DFT results

## Ni5O6 (C2/m, no. 12)
r2SCAN meta-GGA results
atomic volume: 9.5 Å³ per atom

## Zr4Co2In3Sn2 (P2/m, no. 10)
r2SCAN meta-GGA results
In 5p electron count per atom (filled states): 2.2
barycentre of the filled part of the In 5p band referenced to the Fermi energy: -3.12 eV
Sn 5s electron count per atom (filled states): 1.3
barycentre of the filled part of the Sn 5s band referenced to the Fermi energy: -8.06 eV
Sn 5p electron count per atom (filled states): 2.8
barycentre of the filled part of the Sn 5p band referenced to the Fermi energy: -3.36 eV

## CaGa2S4 (Fddd, no. 70), 600 K
r2SCAN meta-GGA results
phonon frequency below which 50% of the heat is carried: 40 1/cm
phonon frequency below which 90% of the heat is carried: 91 1/cm

## FeNiRh2 (I-4m2, no. 119)
r2SCAN meta-GGA results
site-projected magnetic moment of Fe: 3.28 μ_B
site-projected magnetic moment of Ni: 0.87 μ_B

## anticotunnite Li2O, C-on-O substitution, growth conditions giving the lowest defect formation energy
r²SCAN with HSE06 band edges results
remark: further charges may be stable
formation energy for E_F in the middle of the band gap: 3.65 eV

## SnSe2 (0001)/Ge (100) heterointerface, coincidence cell 2
r²SCAN+rVV10 with HSE06 band edges results
valence band offset of SnSe2 with respect to Ge: -0.980 eV
conduction band offset of SnSe2 with respect to Ge: -0.383 eV

## MnCo4Ga3 (R-3m, no. 166)
SevenNet-0 (machine-learned potential) results
lowest optical-branch frequency at the BZ center (negative for an imaginary mode): 105.9 1/cm

## 1T-SnSeS, Se self-interstitial
r²SCAN+rVV10 with HSE06 band edges results
remark: further charges may be stable
300 K emission peak width (FWHM) for capture of a CBM electron by the +3 charge state: 0.26 eV

## SrLa3Al8 (P3m1)
r2SCAN meta-GGA results
width of the hyperbolic frequency range: 0.00 eV
mean ε2 over 800–2500 nm (interband only, no Drude term): 43

## CaYCuZn (P4mm)
r2SCAN meta-GGA results
ε_2^inter(0.5 eV): 104
ε_2^inter(0.75 eV): 41
ε_2^inter(1 eV): 28
ε_2^inter(1.25 eV): 19
ε_2^inter(1.5 eV): 11
ε_2^inter(2 eV): 6.2

## spinel ZnGa2O4 (Fd-3m), O vacancy, in the growth that favours it most
r²SCAN with HSE06 band edges results
remark: further charges may be stable
formation energy for E_F in the middle of the band gap: 0.22 eV

## wurtzite BeO (P6_3mc, no. 186), H interstitial paired with the H interstitial
r2SCAN meta-GGA results
transition level ε(0/+2) measured from the VBM: 3.10 eV
transition level ε(−2/0) measured from the VBM: 6.12 eV

## Zr4S2Se5Te (P3m1), -1.5% biaxial strain in the (0001) plane
sX-LDA results
D(E) averaged from about 0.4 eV below to about 0.4 eV above E_F: 0.161 states/eV per atom

## TlBiCd2O6 (P2_1/c, no. 14)
r2SCAN meta-GGA results
V_zz at the Tl nucleus: 25.3 ×10²¹ V/m²
EFG asymmetry parameter η at the Tl site: 0.75
V_zz at the Bi nucleus: 5.49 ×10²¹ V/m²
EFG asymmetry parameter η at the Bi site: 0.40
magnitude of C_Q(Bi): 56.0 MHz
frequency of the uppermost Bi NQR line: 9.22 MHz

## BaSrCu2S2F2 (P4mm, no. 99), holes
r²SCAN + spin-orbit coupling results
maximum power factor divided by relaxation time at 300 K: 15 ×10¹⁰ W/(m K² s)
maximum power factor divided by relaxation time at 600 K: 26 ×10¹⁰ W/(m K² s)
maximum power factor divided by relaxation time at 900 K: 34 ×10¹⁰ W/(m K² s)

## Sr2CaPt4Ge3 (P-4m2, no. 115)
r2SCAN meta-GGA results
reflectance at a wavelength of 450 nm: 38 %
reflectance at a wavelength of 550 nm: 45 %
reflectance at a wavelength of 633 nm: 46 %
reflectance at a wavelength of 650 nm: 48 %

## CaNiSnN2 (P4/nmm)
r2SCAN meta-GGA results
atomic volume: 17.0 Å³ per atom

## La10Bi8O27 (P1)
r2SCAN meta-GGA results
energy above the convex hull: 3 meV/atom
atomization energy per atom: 5.65 eV per atom
crystal density: 7.10 g cm⁻³
ΔH_f (incl. SOC): -2.595 eV per atom

## LiMnPO (Pmma, no. 51)
r2SCAN meta-GGA results
enthalpy of formation: -1.34 eV per atom

## double perovskite Sr2NiIrO6 (P2_1/c, no. 14)
r²SCAN+U results
elastic constant C11: 230 GPa
elastic constant C12: 105 GPa
elastic constant C13: 128 GPa
elastic constant C22: 234 GPa
elastic constant C23: 97.6 GPa
elastic constant C33: 230 GPa

## TlHgInBr6 (P312, no. 149)
DFT-LDA results
atomic volume: 31.6 Å³ per atom

## LuBiO3 (R3c, no. 161)
HSE06 hybrid DFT results
net magnetic moment μ: 0.00 μB/atom

## wurtzite CdTe, +3% (11-20) biaxial strain
HSE06 hybrid DFT results
computed E_g: 1.22 eV
experiment: CdTe (P63mc): band gap 1.47 eV (film, UV-Vis absorption)

## Sr2Ge3O8 (C2/m)
HSE06 hybrid DFT results
computed E_g: 4.67 eV